DFT results

r2SCAN predicts that Ni<sub>3</sub>Si<sub>2</sub> (space group Fdd2, No. 43) has a field gradient Vzz (Si) of 2.21 ×10²¹ V/m² and a field gradient's asymmetry (Si) of 0.81.
MS1 predicts that NiAl (space group P2<sub>1</sub>3, No. 198) has a volume of 12.0 Å³/atom. As measured, NiAl (Pm-3m) has a volume of 11.96 Å³/atom (diffraction).
LDA gives monoclinic wolframite-type CuWO<sub>4</sub> ((010) in-plane biaxial strain of +3%, no out-of-plane cell relaxation) (remark: not the ground state) a magnetic moment of 0.14 μB/atom.
r²SCAN with spin–orbit coupling gives electrons in Cu3P (space group P63cm) (remark: The undoped crystal's own electrons and holes change the coefficient by 10 μV/K or more up to 10²⁰ per cm³ at 300 K, up to 10²¹ at 600 K and up to 10²¹ at 900 K, and the second set's often at heavier doping and lower temperature too. Those values, of which some even have their sign reversed, hang on the overlap, and on giving electrons and holes the same relaxation time. r2SCAN can close a real gap) a highest power factor over relaxation time (300 K) of 13 ×10¹⁰ W/(m K² s), a highest power factor over relaxation time (600 K) of 17 ×10¹⁰ W/(m K² s) and a highest power factor over relaxation time (900 K) of 12 ×10¹⁰ W/(m K² s).
WC predicts that a (001)-oriented surface of LaIn<sub>3</sub>Bi<sub>2</sub> (space group C2/c, No. 15) (film 13.8 angstroms in thickness) (remark: doubtful) has a density of states within about 0.2 eV of the Fermi level of 0.428 states/eV per atom.
MS-PBEl gives MgTi<sub>3</sub>C (space group Pm-3m, No. 221) a density of states within about 0.2 eV of the Fermi level of 0.567 states/eV per atom.
r2SCAN predicts that Ga4P3Bi (space group P-43m) has a volume of 22.8 Å³/atom.
r2SCAN predicts that La<sub>2</sub>PdPtAu (space group P2<sub>1</sub>/m, No. 11) has a colour CIELAB (L*) of 74, a colour CIELAB (a*) of -1, a colour CIELAB (b*) of 1 and a colour CIELAB (C*) of 2.
PBEsol gives ZnHgSSe (space group P3m1, No. 156) (ε<sub>biax</sub> = -3% in the (10-10) plane) (remark: doubtful: the gap is so narrow that the bands may be inverted) a hole mass (harmonic mean over directions) of 0.107 m_e.
r2SCAN predicts that the carbon–chlorine complex (C<sub>O</sub>–Cl<sub>O</sub>) in beta-Ga<sub>2</sub>O<sub>3</sub> (space group C2/m, No. 12) (remark: C_O–Cl_O(+5) may not be converged; the host may rearrange around C_O–Cl_O(+5)) has a metastable transition level above valence band (+5/+4) of 1.03 eV.
HSE06 gives substitutional silicon on the boron site in Cu<sub>2</sub>AlBSe<sub>4</sub> (space group I-4, No. 82) a transition level above valence band (+1/-1) of 1.80 eV and a transition level below conduction band (+1/-1) of 0.83 eV.
r2SCAN gives Zr<sub>4</sub>Ni<sub>3</sub>Rh (space group Pmm2, No. 25) a bulk modulus of 152 GPa.
r²SCAN+rVV10 predicts that InSbO3 (space group Pnma) has a formation energy of -1.62 eV/atom.
r²SCAN with spin–orbit coupling predicts that Ba4BiPO (space group I4mm) (remark: The undoped crystal's own electrons and holes change the coefficient by 10 μV/K or more up to 10¹⁸ per cm³ at 600 K and up to 10¹⁹ at 900 K, and the second set's often at heavier doping and lower temperature too. Those values hang on the gap, and on giving electrons and holes the same relaxation time. r2SCAN usually makes a gap too narrow. HSE06 gives these bands a gap of 0.69 eV) has a undoped Seebeck coefficient with scattering by density of states (300 K) of -157 μV/K, a undoped Seebeck coefficient with scattering by density of states (600 K) of -123 μV/K and a undoped Seebeck coefficient with scattering by density of states (900 K) of -102 μV/K.
r²SCAN+rVV10 gives a (0001)-oriented surface of Dy<sub>2</sub>CdO<sub>2</sub>(BH<sub>4</sub>)<sub>2</sub>Br<sub>2</sub> (space group P-3, No. 147) a surface energy of 0.12 J/m2.
r2SCAN gives NaHoS<sub>2</sub> (space group R-3m, No. 166) (calculated at 600 K) a frequency below which heat is carried (50%) of 67 cm-1 and a frequency below which heat is carried (90%) of 124 cm-1.